Calculated properties

[r²SCAN+rVV10, harmonic, at constant volume] HgBr2 (R-3m): r2SCAN harmonic phonon heat capacity at 298 K = 73.5 J/(mol K); vs experiment: HgBr2 (Cmc21): heat capacity 75.3 J/(mol K) (298 K)
[a learned potential, harmonic, on a structure that the potential relaxed and DFT didn't] Sc₇In₂₄SbS₄₈ (R3, rhombohedral), element: Sb: MLIP ratio of the top to the bottom of the first phonon gap (1 if gapless) = 1, vibrational zero-point energy calculated with a machine learning force field = 37.3 meV per atom, vibrational contribution to the entropy at T = 298 K (ML potential) = 2456 J/(mol K), Sb phonon band center (MLIP) = 111 cm-1, rms displacement of Sb along one axis at 298 K from a machine-learned potential = 0.107 angstrom
[r2SCAN] CaFeIrP₂ (I4̄m2, tetragonal): energy above the ground-state hull = 81 meV per atom, cohesive energy Ec = 4.94 eV atom⁻¹, DOS at EF = 0.56 per eV per atom, band value of the electronic specific heat coefficient = 6.65 mJ/(mol K²), ρ_calc = 7.41 g/cm³, formation energy per atom including spin-orbit coupling = -0.803 eV atom⁻¹
[r²SCAN+U] Mn3O(SeO3)3 (C2/m): energy above the ground-state hull = 0.0 meV per atom, DOS at EF = 0.05 per eV per atom, band value of the electronic specific heat coefficient = 1.9 mJ/(mol K²), ρ_calc = 4.18 g/cm³
[r2SCAN] Ni2Ge (P63/mmc): energy above the ground-state hull = 33 meV per atom, cohesive energy Ec = 4.62 eV atom⁻¹, DOS at EF = 0.60 per eV per atom, band value of the electronic specific heat coefficient = 4.26 mJ/(mol K²), ρ_calc = 9.14 g/cm³
[r2SCAN] Sc₃Ni₂Ge₃ (Cmcm, orthorhombic): energy above the ground-state hull = 4 meV per atom, cohesive energy Ec = 4.99 eV atom⁻¹, DOS at EF = 0.34 per eV per atom, band value of the electronic specific heat coefficient = 6.40 mJ/(mol K²), ρ_calc = 5.95 g/cm³
[PBEsol+DMFT] WRu₂Zn (110) (P4/mmm, tetragonal), 4.3 Å thick film: γ = 10.036 mJ/(mol K²)
[r2SCAN] Y₂Ni₄IrGa₃ (P4̄m2, tetragonal): energy above the ground-state hull = 92 meV per atom, cohesive energy Ec = 4.79 eV atom⁻¹, DOS at EF = 0.77 per eV per atom, band value of the electronic specific heat coefficient = 18.2 mJ/(mol K²), ρ_calc = 8.53 g/cm³, formation energy per atom including spin-orbit coupling = -0.546 eV atom⁻¹
[r²SCAN+rVV10, harmonic, at constant volume] ZnTeO₄ (P2/c, monoclinic): r2SCAN harmonic phonon heat capacity at 298 K = 110.4 J/(mol K)
[r2SCAN] Pd₄Pt₂Sn (C2/m, monoclinic): energy above the ground-state hull = 0.0 meV per atom, cohesive energy Ec = 4.74 eV atom⁻¹, DOS at EF = 0.61 per eV per atom, band value of the electronic specific heat coefficient = 10.08 mJ/(mol K²), ρ_calc = 14.24 g/cm³, formation energy per atom including spin-orbit coupling = -0.301 eV atom⁻¹
[PBEsol+DMFT] TiNi₆As (P4/mmm, tetragonal): γ = 12.432 mJ/(mol K²)
[r²SCAN, harmonic] Ta₃RhGe₂C (Fd3̄m, cubic): r2SCAN first phonon gap ω_top/ω_bottom (no gap = 1) = 2.37, r2SCAN-calculated energy of zero-point motion = 41.2 meV per atom, vib. entropy (298 K, r2SCAN) = 217.7 J/(mol K)
[r2SCAN] Y₂TiMnSi₂ (P4̄m2, tetragonal): energy above the ground-state hull = 0.0 meV per atom, cohesive energy Ec = 4.96 eV atom⁻¹, DOS at EF = 0.44 per eV per atom, band value of the electronic specific heat coefficient = 6.24 mJ/(mol K²), ρ_calc = 4.67 g/cm³
[r2SCAN] RhGa₆ (C2/c, monoclinic): energy above the ground-state hull = 82 meV per atom, cohesive energy Ec = 3.40 eV atom⁻¹, DOS at EF = 0.32 per eV per atom, band value of the electronic specific heat coefficient = 5.25 mJ/(mol K²), ρ_calc = 7.59 g/cm³
[r2SCAN] Ca3AuN (Pnma): energy above the ground-state hull = 30 meV per atom, cohesive energy Ec = 3.74 eV atom⁻¹, DOS at EF = 0.53 per eV per atom, band value of the electronic specific heat coefficient = 6.25 mJ/(mol K²), ρ_calc = 4.96 g/cm³, formation energy per atom including spin-orbit coupling = -0.864 eV atom⁻¹
[r²SCAN+rVV10] amorphous Si66Zr22Ba12 oxynitride with 66% N (remark: a learned potential made the glass): S_vib(300 K) = 1.80 k_B per atom, zero-point energy = 93.8 meV per atom
[r2SCAN] indium metal (In) (Fm3̄m, cubic): cohesive energy Ec = 2.40 eV atom⁻¹, DOS at EF = 0.44 per eV per atom, band value of the electronic specific heat coefficient = 1.03 mJ/(mol K²), ρ_calc = 7.27 g/cm³; vs experiment: In (I4/mmm): cohesive energy 250.9 kJ/mol; In (face-centered tetragonal, I4/mmm): Sommerfeld coefficient 1.7 mJ/(mol K²); In (face-centred tetragonal, I4/mmm): density 7.31 g/cm³ (293 K)
[PBEsol+DMFT] MnFe₃Ge₄ (R3, rhombohedral), using the MnFe₃Si₄ cell parameters: γ = 34.272 mJ/(mol K²)
[r2SCAN] post-perovskite CaPtO₃: lowest ω_opt(Γ) (< 0 if imaginary) = 106.4 cm-1, average linear thermal expansion coefficient at 300 K = 7.046 10⁻⁶/K, mode-averaged Grüneisen parameter at T = 300 K = 1.311, isobaric heat capacity Cp at T = 300 K = 95.00 J/(mol K), entropy at 298.15 K = 89.05 J/(mol K); vs experiment: Grüneisen parameter 1.16 (291 K, expansion and compression by neutron powder diffraction)
[PBEsol] Ti₃GaC (Pm3̄m, cubic): average linear thermal expansion coefficient at 300 K = 6.634 10⁻⁶/K, mode-averaged Grüneisen parameter at T = 300 K = 1.331, isobaric heat capacity Cp at T = 300 K = 105.40 J/(mol K), entropy at 298.15 K = 121.55 J/(mol K)
[r2SCAN] Pd₆Cu₂Ag (P6̄m2, hexagonal): energy above the ground-state hull = 74 meV per atom, cohesive energy Ec = 3.92 eV atom⁻¹, DOS at EF = 1.02 per eV per atom, band value of the electronic specific heat coefficient = 21.69 mJ/(mol K²), ρ_calc = 10.99 g/cm³
[PBEsol+DMFT] L12 TiCo₃ (Pm3̄m, cubic), under biaxial strain of +2.4% in the (110) plane: γ = 26.980 mJ/(mol K²)
[r2SCAN] CrGeAsO (Pmc2₁, orthorhombic): energy above the ground-state hull = 536 meV per atom, cohesive energy Ec = 3.84 eV atom⁻¹, DOS at EF = 0.34 per eV per atom, band value of the electronic specific heat coefficient = 3.16 mJ/(mol K²), ρ_calc = 5.38 g/cm³
[r2SCAN] Sr₂Rh₄InGa₃ (P4̄m2, tetragonal): energy above the ground-state hull = 40 meV per atom, cohesive energy Ec = 4.30 eV atom⁻¹, DOS at EF = 0.41 per eV per atom, band value of the electronic specific heat coefficient = 9.7 mJ/(mol K²), ρ_calc = 7.65 g/cm³